{"formula": "PbSe (lead monoselenide)", "sg": "P6_3/mmc", "xc": "r2SCAN+rVV10", "density [g/cc]": 8.15, "energy above the lowest-energy combination of other phases [meV per atom]": 29, "cohesive energy [eV atom⁻¹]": 3.54, "experiment": "PbSe (Fm-3m): cohesive energy 523 kJ/mol (heats of formation); PbSe (NaCl type, Fm-3m): density 8.274 g/cm³ (300 K)"}
{"formula": "RbNiO2", "sg": "C2/m", "xc": "r²SCAN", "density [g/cc]": 5.72, "energy above the lowest-energy combination of other phases [meV per atom]": 200, "cohesive energy [eV atom⁻¹]": 3.89}
{"formula": "TiCoIrPd", "sg": "Pmmm", "xc": "r²SCAN", "density [g/cc]": 12.22, "energy above the lowest-energy combination of other phases [meV per atom]": 66, "cohesive energy [eV atom⁻¹]": 5.69, "density of states at the Fermi level [per eV per atom]": 0.40}
{"formula": "CoTiNbO6", "sg": "R3", "case": "no spin", "xc": "r2SCAN+U", "density [g/cc]": 4.92}
{"formula": "ScHfWReC4", "sg": "P3m1", "xc": "r²SCAN", "density [g/cc]": 12.11, "energy above the lowest-energy combination of other phases [meV per atom]": 55, "cohesive energy [eV atom⁻¹]": 7.53, "density of states at the Fermi level [per eV per atom]": 0.08}
{"formula": "monoclinic thulium orthoniobate", "xc": "PBE", "density [g/cc]": 7.39, "energy above the lowest-energy combination of other phases [meV per atom]": -74}
{"formula": "Yb2FeAl3", "sg": "R-3m", "xc": "r²SCAN", "density [g/cc]": 7.02, "energy above the lowest-energy combination of other phases [meV per atom]": 5, "cohesive energy [eV atom⁻¹]": 3.62, "density of states at the Fermi level [per eV per atom]": 0.78}
{"formula": "LiPd", "sg": "P-6m2", "xc": "PBEsol", "density [g/cc]": 6.982, "mean NN distance [Å]": 2.607, "length of lattice vector a [Å]": 2.741, "c-axis length [Å]": 4.143, "average distance from the Pd site to its 12 nearest neighbors [Å]": 2.674, "experiment": "a = 2.767, c = 4.131 Å (diffraction)"}